{"compound": "Ca2PdGa3Al4", "space_group": "#115", "method": "r²SCAN", "magnitude of the Pd quadrupole coupling constant [MHz]": 71.6, "frequency of the uppermost Pd NQR line [MHz]": 21.5}
{"compound": "TlAg2VS4", "space_group": "#121", "method": "r²SCAN", "enthalpy of formation [eV per atom]": -0.56}
{"compound": "LaPdSb", "space_group": "#216", "method": "PBEsol", "remark": "doubtful", "ε∞ (isotropic average)": 18.52, "isotropically averaged refractive index n(λ → ∞)": 4.303}
{"compound": "SnAs2Po4", "space_group": "#166", "method": "r2SCAN+rVV10", "4s orbital population per As atom (occupied states)": 1.9, "band center ε_4s − EF of occupied As states [eV]": -10.83, "4p orbital population per As atom (occupied states)": 3.2, "band center ε_4p − EF of occupied As states [eV]": -3.78, "5s orbital population per Sn atom (occupied states)": 1.8, "band center ε_5s − EF of occupied Sn states [eV]": -6.65}
{"compound": "ZnAsTe", "space_group": "Pmn21", "system": "on the lattice of CoAsTe", "method": "r²SCAN", "average DOS within approximately ±0.2 eV of the Fermi level [states/eV per atom]": 0.369, "Drude plasma energy ħω_p averaged over directions [eV]": 5.695, "ρ × λ (directional average) [10⁻¹⁶ Ω m²]": 12.89}
{"compound": "Ba2AgAu3Al4", "space_group": "P-4m2", "method": "r²SCAN", "3p orbital population per Al atom (occupied states)": 2.5, "band center ε_3p − EF of occupied Al states [eV]": -2.68}
{"compound": "LaScMg2", "space_group": "#123", "method": "r²SCAN", "saturation magnetic polarisation Js [T]": 0.001, "spin polarisation at the Fermi level [%]": 2}
{"compound": "strontium hafnate", "space_group": "#62", "system": "niobium at the hafnium position", "method": "HSE06", "(+/0) CTL above the VBM [eV]": 4.18, "(+/0) CTL below the CBM [eV]": 1.68, "(0/-) CTL above the VBM [eV]": 4.74, "(0/-) CTL below the CBM [eV]": 1.11, "(-/2-) CTL above the VBM [eV]": 5.39, "(-/2-) CTL below the CBM [eV]": 0.46}
{"compound": "TbIr4B4", "space_group": "P42/n", "method": "r²SCAN", "rigidity modulus [GPa]": 63.6, "Young's modulus E [GPa]": 176, "Poisson's coefficient ν": 0.38, "ρ [g/cc]": 14.1, "inverse volume compressibility [GPa]": 249}
{"compound": "beta-germanium(IV) nitride", "space_group": "#176", "method": "r²SCAN", "BTE-calculated LTC along the a axis at 300 K using r2SCAN [W/(m K)]": 38.39, "lattice thermal conductivity along the b axis at 300 K (BTE, r2SCAN) [W/(m K)]": 38.39, "κL,c(300 K) from DFT (r2SCAN) + phonon BTE [W/(m K)]": 104.25, "phonon MFP at 50% of cumulative κL at 300 K from the Boltzmann transport equation with r2SCAN [nm]": 87.5, "r2SCAN-BTE orientationally averaged lattice thermal conductivity at 300 K in the isotopically pure limit [W/(m K)]": 69.92, "r2SCAN BTE 4ph share of heat-carrying phonon scattering at T = 300 K [%]": 6.6}
{"compound": "PdPt3Te3Se5", "space_group": "#146", "method": "r²SCAN", "enthalpy of mixing ΔH_mix from the R-3 end members PdPt3Se8 and PdPt3Te8 [meV/atom]": -8.296, "Poisson's ratio (Hill)": 0.373, "longitudinal sound velocity vl (polycrystalline) [km/s]": 3.826, "speed of sound (shear waves, polycrystal) [km/s]": 1.723, "Debye temperature ΘD from the average sound velocity [K]": 207.6}
{"compound": "Y6AgIn5", "space_group": "#65", "method": "r²SCAN", "computed VBM–CBM gap [eV]": 0.00}
{"compound": "Zr3Os3AlSi2", "space_group": "#189", "method": "r²SCAN", "ρ [g/cc]": 10.58, "decomposition energy (negative if stable) [meV/atom]": -4, "cohesive energy per atom [eV per atom]": 6.87, "DOS at EF [per eV per atom]": 0.29}
{"compound": "ordered In0.5Al0.5Se", "space_group": "#8", "method": "r2SCAN+rVV10", "shortest Al–Se bond length [Å]": 2.38, "shortest In–Se bond length [Å]": 2.93}
{"compound": "C14H14N4O3", "space_group": "#2", "method": "r2SCAN+rVV10", "shortest H–N bond length [Å]": 1.02, "shortest C–H bond length [Å]": 1.08, "shortest O–N bond length [Å]": 1.23, "closest N–N contact distance [Å]": 1.27, "shortest C–O bond length [Å]": 1.36, "closest C–C contact distance [Å]": 1.38}
{"compound": "Cd3HgSeS3", "space_group": "Ima2", "method": "PBEsol", "reciprocal of the direction-averaged inverse hole effective mass [mₑ]": 0.131, "ΔE relative to the Amm2 configuration [meV/atom]": 2.875}
{"compound": "ZrMnP", "space_group": "P21/m", "method": "r²SCAN", "saturation magnetic polarisation Js [T]": 0.20, "spin polarisation at the Fermi level [%]": -22, "lab value": "ZrMnP (Pnma): net moment 0.633 μB/atom (at 50 K, by magnetometry, on a single crystal)"}
{"compound": "HfZrIr2Sn2", "space_group": "Pmn21", "method": "r²SCAN", "ρ [g/cc]": 12.66, "average nearest-neighbor distance [Å]": 2.724, "a-axis length [Å]": 4.269, "lattice parameter b [Å]": 6.952, "lattice parameter c [Å]": 7.879, "average distance between Hf and its 8 nearest neighbours [Å]": 2.937}
{"compound": "HfNb3Cr8", "space_group": "#156", "method": "r²SCAN", "remark": "metallic, and in good metals electrons carry most of the heat", "Pugh's ratio B/G": 3.50, "longitudinal sound velocity [km/s]": 5.85, "shear-wave speed cs [km/s]": 2.66, "Debye-averaged speed of sound [km/s]": 3.00, "characteristic Debye temperature Θ [K]": 371, "κ_min [W/(m K)]": 1.1}
{"compound": "Ti5AlSb2 (101)", "space_group": "#140", "system": "t_film = 11.5 Å", "method": "r²SCAN", "computed VBM–CBM gap [eV]": 0.00}
{"compound": "Ti2TcRu", "space_group": "Fm-3m", "system": "spin-orbit: if heavy", "method": "linear response in r2SCAN", "λe-ph": 0.31}
{"compound": "La2RuPd", "space_group": "#38", "method": "r²SCAN", "ρλ figure of merit along the worst transport axis [×10⁻¹⁶ Ω m²]": 34.5}
{"compound": "Ge4SPoTe2", "space_group": "#42", "system": "(001) in-plane biaxial strain of +2.4%, no out-of-plane cell relaxation", "method": "r²SCAN", "total energy per atom referenced to zero strain [meV/atom]": 8.037, "⟨σ∥⟩ (tension positive) [GPa]": 1.951}
{"compound": "α-BaZrP2O8", "space_group": "#12", "method": "r²SCAN", "cell volume per atom [Å3/atom]": 15.0}
{"compound": "plutonium pentafluoride", "space_group": "#87", "method": "r2SCAN+rVV10", "specific heat cv at 298 K [kJ/(kg K)]": 0.376}
{"compound": "LiFeGeO4", "space_group": "#74", "method": "r2SCAN+U shifted to the HSE06 gap", "n(0)": 1.94, "ion-clamped dielectric constant": 3.76, "589 nm refractive index": 1.99, "long-wavelength birefringence": 0.047, "birefringence (λ = 589 nm)": 0.063, "Vd": 24}
{"compound": "BaBeF4", "space_group": "Pnma", "method": "HSE06", "computed VBM–CBM gap [eV]": 10.17}
{"compound": "Mn3Cr3O8", "space_group": "#12", "method": "r2SCAN+U shifted to the HSE06 gap", "computed absorption threshold measured from the band-gap energy [eV]": 0.25, "direct absorption edge (α = 10 μm⁻¹) [eV]": 4.99, "α_dir(589 nm) [per μm]": 0.00, "ideal solar cell efficiency for a 0.5 μm thick absorber with direct absorption only [%]": 6.6}
{"compound": "zinc blende boron nitride", "method": "PBEsol", "remark": "without LO-TO splitting", "highest phonon wavenumber at q = 0 (without LO–TO splitting) [1/cm]": 1051, "lab value": "highest zone-centre phonon 1056 cm⁻¹ (zinc blende (cubic), Raman scattering)"}
{"compound": "AgInSnSe4", "space_group": "#74", "method": "r2SCAN+rVV10", "remark": "may be too low, without LO-TO splitting", "phonon cut-off frequency ν_max [1/cm]": 232}
{"compound": "InAl2P3", "space_group": "P3m1", "method": "HSE03", "computed minimum direct energy gap [eV]": 2.564}
{"compound": "CsCdCmTe3", "space_group": "#63", "method": "r2SCAN+rVV10", "average Bader volume of Cs [Å^3]": 39.5, "average Bader volume of Cd [Å^3]": 22.3, "mean atomic basin volume of curium from Bader analysis [Å^3]": 22.1, "average Bader volume of Te [Å^3]": 47.4}